Computed values

[r2SCAN+rVV10] C₁₇H₁₅BrOS (P2₁, #4): conduction-band effective mass at 3° from the a axis = 5.2 m_0, conduction-band effective mass along b = 33 m_0, electron effective mass me* at 3° from the (001) normal = 35 m_0
[HSE12s] Zr₃Ru₂Ir (P4/mmm, #123): density of states N(E) averaged over approximately EF ± 0.4 eV = 0.381 states/eV per atom
[DFT (r2SCAN)] NiRuSi (Pnma): atomic volume = 12 Å^3/atom
[DFT (r2SCAN)] ordered CaPt₂Ga₀.₅Al₁.₅ (P-4m2, #115): imaginary part of the interband dielectric function at 0.5 eV = 101, imaginary part of the interband dielectric function at 0.75 eV = 70, imaginary part of the interband dielectric function at 1 eV = 35, imaginary part of the interband dielectric function at 1.25 eV = 28, imaginary part of the interband dielectric function at 1.5 eV = 22, imaginary part of the interband dielectric function at 2 eV = 12
[PET-OMat-S (machine-learned potential)] ordered LaPtSi₁.₅Ge₀.₅ (Amm2, #38): bulk modulus B = 109 GPa
[DFT (r2SCAN)] MnCoAl₂ (P4/mmm, #123): first-neighbor distance r(Co–Al) = 2.44 Å, first-neighbor distance r(Mn–Al) = 2.63 Å
[r2SCAN+SOC] Fe₂IrZn (P4/mmm, #123): orbital moment of Fe for c-axis magnetisation = 0.078 μB
[r2SCAN+rVV10 shifted to the HSE06 gap] Tl₂CaThTe₄ (P2/m, #10): calculated onset–gap separation (E_onset − E_gap) = 1.13 eV, optical absorption edge at 10 μm⁻¹ (direct transitions only) = 2.68 eV, direct absorption coefficient at 589 nm = 0.54 per μm, limiting efficiency of a 0.5-micrometre-thick solar cell based on the direct absorption spectrum = 8.3 %
[DFT (r2SCAN)] Mg₆AgSn (P4/mmm, #123): unscreened free-carrier plasma energy ħω_p = 6.64 eV, lowest of the three principal unscreened plasma energies = 6.50 eV, lowest plasmon energy ħω_pl = 11.38 eV, plasmonic FOM (−Re ε/Im ε) at 633 nm = 1.2, total solar absorptance of an opaque surface = 21 %, luminous transmittance of a 10 nm thick film = 18 %
[DFT (r2SCAN)] PmCuOS (P4/nmm, #129): magnitude of CQ(O) = 0.757 MHz, highest nuclear quadrupole resonance frequency of oxygen = 0.227 MHz, electric field gradient Vzz at S = -1.24 ×10²¹ V/m², (Vxx − Vyy)/Vzz at the S site = 0.00, magnitude of CQ(S) = 2.08 MHz, highest nuclear quadrupole resonance frequency of sulfur = 1.04 MHz
[DFT (r2SCAN)] HoMgSn (I4/mmm): imaginary part of the interband dielectric function at 3 eV = 14, imaginary part of the interband dielectric function at 5 eV = 7.9
[DFT (r2SCAN)] ordered Sr₀.₅Ca₀.₅AuZn (P-3m1, #164): DOS at the Fermi level = 0.52 per eV per atom
[r2SCAN+rVV10] MgMnIn4Se8 (R3m): root-mean-square displacement of selenium along the c axis at 298 K = 0.110 Å, √⟨u_⊥c²⟩ of Se at 298 K = 0.117 Å
[r2SCAN+U] K₅Co₂O₆ (C2/c, #15): atomic volume = 18 Å^3/atom
[DFT (r2SCAN)] K₆InF₁₂ (R-3, #148): K/G = 2.71, P-wave velocity VP = 3.98 km s⁻¹, transverse acoustic velocity = 1.98 km s⁻¹, mean acoustic wave velocity = 2.22 km s⁻¹, TD = 248 K, minimal lattice thermal conductivity (k_min) = 0.62 W m⁻¹ K⁻¹
[DFT (r2SCAN)] CoNiAl₂ (P4/mmm, #123): net spin moment = 0.3 μB per atom
[DFT (r2SCAN)] SrMnZr₂N₄ (Cmcm, #63): atomic volume = 13 Å^3/atom
[HSE06+BSE] Hf₃GeO₈ (P-43m, #215): lowest direct exciton binding energy = 0.611 eV, energy of the lowest optically active exciton = 5.545 eV, refractive index at λ = 589 nm from the Bethe–Salpeter equation = 2.240
[DFT (r2SCAN)] V₂Co₂Ir (P4/mbm, #127): atomic volume = 12 Å^3/atom
[r2SCAN+rVV10] SrRhPdBi2 (P21/m): R(450 nm) = 40 %, R(550 nm) = 48 %, R(633 nm) = 54 %, R(650 nm) = 56 %
[DFT (r2SCAN)] CuSbOSe (Aem2, #39): n-type DOS effective mass = 0.41 m_0, CB effective density of states at 300 K = 6.5e+18 per cm³, ΔE to next CB = 0.28 eV, effective hole mass = 1.1 m_0, hole density-of-states effective mass = 1.9 m_0, valence band effective density of states Nv at 300 K = 6.7e+19 per cm³
[DFT (r2SCAN)] YMg₂Al (F-43m, #216): formation enthalpy = -0.2 eV/atom
[DFT (r2SCAN)] Y4Ni11In20 (C2/m): calculated band-gap energy = 0.0 eV
[DFT-PBEsol] ordered Cd₀.₆Zn₀.₄Te (R3m, #160), +3% uniaxial strain along [11-20], other dimensions held: lowest optical phonon frequency at Γ (imaginary shown as negative) = 23.00 cm-1
[DFT (r2SCAN)] MnRhAs (P-62m): zero-point volume expansion = 0.47 % of volume, equilibrium volume at 300 K = 15.21 Å^3/atom, density ρ at T = 300 K = 8.47 g cm⁻³, B_static = 145 GPa, modulus of hydrostatic compression at a temperature of 0 K = 142 GPa, modulus of hydrostatic compression at a temperature of 300 K = 137 GPa [expt.: volume = 15.02 Å³/atom (diffraction), bulk modulus = 117.2 GPa (high-pressure X-ray diffraction)]
[DFT (r2SCAN)] GdCuSi (P6₃/mmc, #194): formation enthalpy = -0.7 eV/atom
[r2SCAN+rVV10] P42/mnm Bi2MgO6(110) on F-43m GaAs(110): ideal work of separation (W_sep) = 1.96 J m⁻², shortest nearest-neighbor distance across the interface = 1.78 Å, potential step due to the interface dipole = 2.20 eV
[r2SCAN+rVV10] a-Ge₀.₁₅Te₀.₃₅Se₀.₅ (remark: a learned potential made the glass): cv (harmonic, 500 K) = 0.258 J g⁻¹ K⁻¹, cv (harmonic, 600 K) = 0.260 J g⁻¹ K⁻¹
[r2SCAN+rVV10 shifted to the HSE06 gap] Sr₅As₂OS (P4/mmm, #123): calculated onset–gap separation (E_onset − E_gap) = 0.04 eV, optical absorption edge at 10 μm⁻¹ (direct transitions only) = 2.63 eV, direct absorption coefficient at 589 nm = 2.5 per μm, limiting efficiency of a 0.5-micrometre-thick solar cell based on the direct absorption spectrum = 24.5 %
[DFT (r2SCAN)] YMgPtCu (F-43m, #216): Y 4d PDOS at EF (states/eV/Y atom) = 1.03, Pt 5d PDOS at EF (states/eV/Pt atom) = 0.20, Cu 3d PDOS at EF (states/eV/Cu atom) = 0.086
[r2SCAN+rVV10] P6₃mc MoN (10-10) with a Pnma SrZrO₃ (010) overlayer (remark: it rests on a soft mode; this method missed its lab check): out-of-plane static dielectric constant of the film = 34.7
[Ziman's formula (on r2SCAN's electron-phonon coupling, with PBEsol's spin-orbit correction)] ordered Ta₀.₅Nb₀.₅ (Cmmm, #65): (1/ρ)(dρ/dT) of the phonon-limited resistivity at 300 K in r2SCAN with any SOC correction = 0.352 % per K